Calculated properties

At the a hybrid's calculation of manganese's light (HSE06 ΔSCF on r²SCAN+U's structure, scaled to measurement) level, LiNbO3-type TaLiO$_{3}$ (ion: Mn4+) shows a Mn⁴⁺ ²E emission energy of 1.79 eV.